DFT results

SnMgDy [I4/mmm, tetragonal] was studied in DFT (r2SCAN), where its dimensionless electron–phonon coupling (EPC) strength λ equals 0.21, its Σλ_ν/λ for the three lowest phonon branches (ν = 1–3) equals 19 %, its superconducting T_c without 4f moments equals 0.00 K, its superconducting critical temperature T_c in anisotropic theory with 4f magnetism ignored equals 0.00 K, its renormalized Sommerfeld coefficient γ_0(1 + λ_ep) equals 3.0 mJ/(K² mol of formula units) and its Fermi-level density of states g(E_F) summed over spin equals 0.35 per eV per atom.
Within DFT (r2SCAN), GaMg [I4₁/a, tetragonal] is found to have a dimensionless electron–phonon coupling (EPC) strength λ of 0.51, a Σλ_ν/λ for the three lowest phonon branches (ν = 1–3) of 23 %, a T_c of 1.0 K, a T_c (anisotropic) of 1.0 K, a T_c^McMillan of 1.2 K and a superconducting transition temperature from the Allen–Dynes formula of 1.2 K.
Within PBEsol + SOC, PtSrGe [P2₁3, cubic] is found to have a dimensionless electron–phonon coupling (EPC) strength λ of 0.20, a Σλ_ν/λ for the three lowest phonon branches (ν = 1–3) of 19 %, a T_c of 0.00 K, a T_c (anisotropic) of 0.00 K, a renormalized Sommerfeld coefficient γ_0(1 + λ_ep) of 1.6 mJ/(K² mol of formula units) and a Fermi-level density of states g(E_F) summed over spin of 0.19 per eV per atom.
Within DFT (r2SCAN), oP10-CrB₄ is found to have a dimensionless electron–phonon coupling (EPC) strength λ of 0.10, a Σλ_ν/λ for the three lowest phonon branches (ν = 1–3) of 16 %, a T_c of 0.00 K, a T_c (anisotropic) of 0.00 K, a renormalized Sommerfeld coefficient γ_0(1 + λ_ep) of 0.92 mJ/(K² mol of formula units) and a Fermi-level density of states g(E_F) summed over spin of 0.07 per eV per atom.
Within PBEsol + SOC, cubic Laves phase Ir₂Lu is found to have a dimensionless electron–phonon coupling (EPC) strength λ of 0.55, a Σλ_ν/λ for the three lowest phonon branches (ν = 1–3) of 17 %, a T_c of 1.4 K, a T_c (anisotropic) of 1.5 K, a T_c^McMillan of 1.5 K and a superconducting transition temperature from the Allen–Dynes formula of 1.5 K. In experiments on it, the superconducting temperature is 2.47 K.
Ga₅NiLu₃ [P6̄2m, hexagonal] was studied in DFT (r2SCAN), where its dimensionless electron–phonon coupling (EPC) strength λ equals 0.22, its Σλ_ν/λ for the three lowest phonon branches (ν = 1–3) equals 16 %, its T_c equals 0.00 K, its T_c (anisotropic) equals 0.00 K, its renormalized Sommerfeld coefficient γ_0(1 + λ_ep) equals 6.4 mJ/(K² mol of formula units) and its Fermi-level density of states g(E_F) summed over spin equals 0.25 per eV per atom.
Within DFT (r2SCAN), B19 IrW is found to have a dimensionless electron–phonon coupling (EPC) strength λ of 0.50, a Σλ_ν/λ for the three lowest phonon branches (ν = 1–3) of 32 %, a T_c of 1.4 K, a T_c (anisotropic) of 1.9 K, a T_c^McMillan of 1.5 K and a superconducting transition temperature from the Allen–Dynes formula of 1.5 K.
InPd₅S [P4/mmm, tetragonal] was studied in DFT (r2SCAN), where its dimensionless electron–phonon coupling (EPC) strength λ equals 0.35, its Σλ_ν/λ for the three lowest phonon branches (ν = 1–3) equals 25 %, its T_c equals 0.00 K, its T_c (anisotropic) equals 0.14 K, its renormalized Sommerfeld coefficient γ_0(1 + λ_ep) equals 11 mJ/(K² mol of formula units) and its Fermi-level density of states g(E_F) summed over spin equals 0.47 per eV per atom.
Within DFT (PBEsol), MnCoGa2 [P4/mmm] is found to have a minority-spin electron-phonon coupling constant λ of 0.26 and a transport EPC parameter in the minority spin channel of 0.29.
In₂AuSrGe [I4mm, tetragonal] was studied in DFT (r2SCAN), where its dimensionless electron–phonon coupling (EPC) strength λ equals 0.32, its Σλ_ν/λ for the three lowest phonon branches (ν = 1–3) equals 34 %, its T_c equals 0.00 K, its T_c (anisotropic) equals 0.00 K, its renormalized Sommerfeld coefficient γ_0(1 + λ_ep) equals 3.3 mJ/(K² mol of formula units) and its Fermi-level density of states g(E_F) summed over spin equals 0.21 per eV per atom.
Within DFT (r2SCAN), NiYC [P4₂/mmc, tetragonal] is found to have a dimensionless electron–phonon coupling (EPC) strength λ of 0.12, a Σλ_ν/λ for the three lowest phonon branches (ν = 1–3) of 22 %, a T_c of 0.00 K, a T_c (anisotropic) of 0.00 K, a renormalized Sommerfeld coefficient γ_0(1 + λ_ep) of 2.9 mJ/(K² mol of formula units) and a Fermi-level density of states g(E_F) summed over spin of 0.37 per eV per atom.
ZrRhIn5 [P4/mmm] was studied in DFT (r2SCAN), where its dimensionless electron–phonon coupling (EPC) strength λ equals 0.44, its Σλ_ν/λ for the three lowest phonon branches (ν = 1–3) equals 20 %, its T_c equals 0.39 K, its T_c (anisotropic) equals 0.70 K, its T_c^McMillan equals 0.44 K and its superconducting transition temperature from the Allen–Dynes formula equals 0.45 K.